compound  space group  method  computed least direct gap with spin-orbit coupling [eV]  measured
HgBiTlF6  P-31c  r2SCAN  3.40  -
RbSbS6  P2_1/c  r²SCAN+rVV10  1.72  -
CsScPo2  P63/mmc  r²SCAN+rVV10  0.61  -
Rb4H2IBr  P2/m  r²SCAN+rVV10  3.75  -
ThCaRb2Se4  P2/m  r²SCAN+rVV10  2.27  -
Na2TeO3  P21/c  r2SCAN  3.71  -
BiB2O4F  P3_2  r2SCAN  4.10  band gap 4.43 eV (powder, 295 K, UV-Vis diffuse reflectance)
AgScSnSe3  Pnma  r²SCAN+rVV10  1.22  -
mercury(I) azide  P2_1/c  r²SCAN+rVV10  2.52  -
AuCuRb2I6  C2/m  r²SCAN+rVV10  0.63  -
Mo4U2Rb6O21  P-1  r2SCAN  2.17  -
LaCsGeI6  P312  r²SCAN+rVV10  2.91  -